BiSeO [No. 139] by r2SCAN → volume 21 Å³ per atom
Cs$_{4}$GeCl$_{6}$ [No. 167] by r2SCAN+rVV10 → volume 35 Å³ per atom
CoPt2NiAl4 [Cmmm] by PBEsol → volume 13 Å³ per atom
LaPd$_{2}$Bi$_{2}$ intermetallic [No. 11] by r2SCAN+rVV10 → volume 24 Å³ per atom
C$_{13}$H$_{14}$BrNO$_{4}$ [No. 5] by r2SCAN+rVV10 → volume 10 Å³ per atom
RhSn intermetallic [No. 62], ε$_{biax}$ = +2.4% in the (100) plane by r2SCAN → volume 19 Å³ per atom [experiment: unstrained RhSn (P213): volume 16.92 Å³/atom (diffraction)]
TiTaSe$_{4}$ (titanium tantalum selenide) [No. 2] by rev-vdW-DF2 → volume 22 Å³ per atom
ZrTiSe6 [Pm] by rVV10 → volume 24 Å³ per atom
HfPdSb (hafnium palladium antimonide) [No. 189], ε$_{biax}$ = +0.5% in the (0001) plane by r2SCAN → volume 20 Å³ per atom
Se$_{4}$O$_{4}$ [No. 79] by r2SCAN+rVV10 → volume 21 Å³ per atom
Na$_{3}$Cu$_{4}$S$_{4}$ (sodium copper sulfide) [No. 55] by r2SCAN → volume 18 Å³ per atom [experiment: volume 17.96 Å³/atom (diffraction)]
ZrTi$_{2}$Au$_{6}$ intermetallic [No. 12] by r2SCAN → volume 18 Å³ per atom
NiTiF8 [P-421m] by r2SCAN+rVV10 → volume 11 Å³ per atom
RhCuAuZn intermetallic [No. 47] by r2SCAN → volume 14 Å³ per atom
TlRhF6 [R-3] by PET-MAD-S 1.6+D3(BJ) (machine-learned potential) → volume 13 Å³ per atom
VRuP (vanadium ruthenium phosphide) [No. 216] by PET-MAD-S 1.6 (machine-learned potential) → volume 15 Å³ per atom
HfHgGa$_{2}$ intermetallic [No. 123] by r2SCAN → volume 18 Å³ per atom
Tl$_{2}$Pb$_{3}$O$_{4}$ (thallium lead oxide) [No. 15] by r2SCAN → volume 25 Å³ per atom
CuY<sub>2</sub>B<sub>4</sub>O<sub>10</sub> [P2<sub>1</sub>/c, #14] by r2SCAN → volume 9 Å³ per atom
In$_{7}$NAs$_{6}$ [No. 160] by PET-OMat-S (machine-learned potential) → volume 28 Å³ per atom
V4CrMn [P4/mmm] by r2SCAN+rVV10 → volume 12 Å³ per atom
CaIr2O6 [Pnma] by r2SCAN → volume 12 Å³ per atom
VZr$_{2}$NbO$_{8}$ (vanadium zirconium niobium oxide) [No. 35] by r2SCAN → volume 12 Å³ per atom
H$_{2}$SO$_{4}$ [No. 15], at 6 GPa by r2SCAN+D3(BJ) → volume 9 Å³ per atom [experiment: H2SO4 (C2/c) at ambient pressure: volume 11.15 Å³/atom (diffraction)]